The electron affinity of palladium is 0.56 eV. The element silver has an electron affinity of 1.30 eV. The electron affinity of cadmium is not positive, as its atom forms no stable anion. The electron affinity of indium is 0.38 eV. The measured electron affinity of tin is 1.11 eV. The measured electron affinity of antimony is 1.05 eV. The electron affinity of tellurium is 1.97 eV. The element iodine has an electron affinity of 3.06 eV. Xenon has no positive electron affinity: its atomic anion is unbound. The electron affinity of cesium is 0.47 eV.